[DFT-r2SCAN] AgY6Si2S14 (P1, triclinic): E_hull = 20 meV atom⁻¹, cohesion energy = 5.17 eV/atom, ρ_calc = 3.96 g/cc
[r²SCAN+SOC] Ga3Ti2 (P4/m, tetragonal): electronic density of states near the Fermi level (within about 0.2 eV) = 0.496 states/eV per atom
[r²SCAN+rVV10] Ba2GaAsO (P21/m): conduction-band effective mass along b = 0.15 m₀, electron effective mass m_e* at 20° from a = 0.18 m₀, electron m* at 7° relative to [101] = 1.0 m₀
[r²SCAN+rVV10] CsKNbSeS2 (P-1): electric field gradient (EFG) V_zz at selenium nuclei = 3.89 ×10²¹ V/m², η_Q(Se) = 0.46
[DFT-HSE06] AuCs3HF (P2_1/m, monoclinic): calculated minimum direct band gap = 3.11 eV, calculated E_g^SOC = 3.04 eV, calculated minimum vertical band gap in the presence of SOC = 3.05 eV
[DFT-r2SCAN] ordered BaZr0.25Ti0.75O3 (I4mm, tetragonal) (remark: signs depend on the cell's orientation): frequency-doubling coefficient d31 = 5.79 pm/V, frequency-doubling coefficient d33 = 5.54 pm/V
[DFT-HSE06] RhSeF (P6_3mc, hexagonal): calculated minimum direct band gap = 3.06 eV
[r²SCAN+SOC] PbZrO3 (Amm2), +1.5% uniaxial strain along [001]: V/N = 14.8 Å^3/atom [measured: unstrained PbZrO3 (Amm2): volume 14.36 Å³/atom (diffraction)]
[r²SCAN+SOC] InCa3P3 (Pnma, orthorhombic): S_undoped(600 K) with DOS scattering = -656 μV/K, S_undoped(900 K) with DOS scattering = -547 μV/K
[DFT-PBEsol] SnSi6CGe6 (Cm, monoclinic): V/N = 20.0 Å^3/atom
[DFT-r2SCAN] Co5PdFe2 (R3m): magnetization M = 1.92 μ_B/atom
[DFT-r2SCAN] TlVO3 (Pbcm): bulk modulus −V(∂P/∂V) = 34.3 GPa